As measured, unstrained TeO2 (alpha, tetragonal paratellurite, P41212) has an electronic permittivity of 5.38 (single crystal, along c, 300 K, FT-IR reflectance). As measured, unstrained TeO2 (phase not stated) has a refractive index of 2.26 (single crystal, at 630 nm, anomalous Bragg diffraction geometry). Calculations on γ-TeO2 (P212121) (+4.5% shear strain between [010] and [001]) with DFT (r2SCAN) yield a lowest optical-branch frequency at the BZ center (negative for an imaginary mode) of 53.64 cm^-1, an ε∞ (isotropic average) of 4.567 and a direction-averaged n(0) of 2.137.
With rVV10, we obtain for O₈PtSSe (Cm) (-0.8% isotropic strain within the (010) plane) a lowest optical-branch frequency at the BZ center (negative for an imaginary mode) of 71.55 cm^-1.
With DFT (PBEsol), we obtain for InBiO4 (P2/c) a lowest optical-branch frequency at the BZ center (negative for an imaginary mode) of 99.16 cm^-1.
Calculations on Ir₇La₃Rh₂ (R-3m) with DFT (PBEsol) yield a lowest optical-branch frequency at the BZ center (negative for an imaginary mode) of 54.72 cm^-1.